DFT results

At the r²SCAN+SOC level, Rb5NaO2Se (space group P4/mmm, no. 123) shows a valence-band spin splitting of 0.00 meV, a valence-band linear Rashba/Dresselhaus spin-splitting coefficient of 0.00 eV Å, a magnitude of the conduction-band spin splitting of 0.00 meV and a spin-splitting coefficient αCB of 0.00 eV Å. According to r2SCAN meta-GGA, Tl2MnInO6 (space group P1) has a total DOS at the Fermi energy calculated with SOC of 0.06 per eV per atom. At the r2SCAN meta-GGA level, MoAs2 (space group Cmc2_1, no. 36) shows a mean atomic volume of 17.1 Å³ per atom. In the lab, MoAs2 (C2) shows a volume of 16.77 Å³/atom (diffraction). At the r²SCAN+rVV10 level, HgSbP (space group P3m1, no. 156) (at 300 kelvin) shows a phonon thermal conductivity in the a direction inside one 100 nm grain of 1.4 W m-1 K-1, an intragranular κ_lat along the b axis (grain size 100 nm) of 1.4 W m-1 K-1 and a c-axis κph within one 100 nm crystallite of 0.93 W m-1 K-1. At the DD-RSH-CAM level, a substitutional Ti impurity at the Ga site in wurtzite GaN (space group P6_3mc, no. 186) (remark: further charges may be stable) shows a transition level ε(0/+) measured from the VBM of 3.09 eV. At the r2SCAN meta-GGA level, Ba2Pd6ZnBi (space group C2/m, no. 12) shows a total DOS at the Fermi energy calculated with SOC of 0.43 per eV per atom. According to r2SCAN meta-GGA, Ir2ZrGa (space group I4/mmm, no. 139) has a per-atom electron population of the occupied Ir(5d) states of 8.0, a barycentre of the filled part of the Ir 5d band referenced to the Fermi energy of -3.01 eV, a per-atom electron population of the occupied Zr(4d) states of 3.0, a barycentre of the filled part of the Zr 4d band referenced to the Fermi energy of -3.45 eV, a per-atom electron population of the occupied Ga(4s) states of 1.2 and a barycentre of the filled part of the Ga 4s band referenced to the Fermi energy of -7.54 eV. At the r2SCAN meta-GGA level, RhZn3 (space group I4/mmm, no. 139) shows a compression modulus of 150 GPa. At the GFN1-xTB (tight binding) level, Ge4Si3C (space group R3m) (+3% biaxial strain in the (11-20) plane, other dimensions held) shows a density of electronic states g(E) within roughly 0.2 eV on either side of the Fermi level of 0.126 states/eV per atom, a strain energy Es of 21.01 meV atom⁻¹ and an avg. in-plane stress (+ = tension) of 4.630 GPa. At the r2SCAN meta-GGA level, Zn5Se4S (space group R3m, no. 160) shows an optical dielectric constant of 6.21, an ionic dielectric constant ε_ion of 3.13, a n of 2.49, a birefringence Δn of 0.003, a below-bandgap Fresnel reflectance of 0.183 and an electronic polarizability of 33.5 Å³ per formula unit. According to r2SCAN meta-GGA, CrThS3 (space group Pnma, no. 62) (at 300 kelvin) has a 50% thermal conductivity accumulation frequency of 36 cm⁻¹ and a 90% thermal conductivity accumulation frequency of 211 cm⁻¹. At the r2SCAN meta-GGA level, Nb3CuAl3Si2 (space group P-62m, no. 189) shows a real part of the dielectric function at 633 nm of 0.57 and an imaginary permittivity ε″ at 633 nm of 29. At the r2SCAN meta-GGA level, CaMnGe (space group P4/nmm, no. 129) shows a highest spin moment in any atom-centred sphere of 3.91 μ_B. When CaMnGe (P4/nmm) is measured, the ordered moment is 3.34 μB (powder, for Mn, neutron diffraction). At the r2SCAN meta-GGA level, CdV2O6 (space group C2/m) shows a vibrational free energy at 50 K of 72 meV atom⁻¹, a vibrational free energy at 100 K of 71 meV atom⁻¹, a vibrational free energy at 200 K of 60 meV atom⁻¹, a vibrational free energy at 298 K of 43 meV atom⁻¹, a vibrational free energy at 600 K of -46 meV atom⁻¹ and a vibrational free energy at 1000 K of -217 meV atom⁻¹. At the r2SCAN meta-GGA level, SrMg4 (space group I4/m) shows a shortest Mg–Mg distance of 2.88 angstrom and a Sr–Mg nearest-neighbor distance of 3.47 angstrom. According to SevenNet-0 (machine-learned potential), TlRhCrO6 (space group P312, no. 149) has a mean atomic volume of 12.1 Å³ per atom.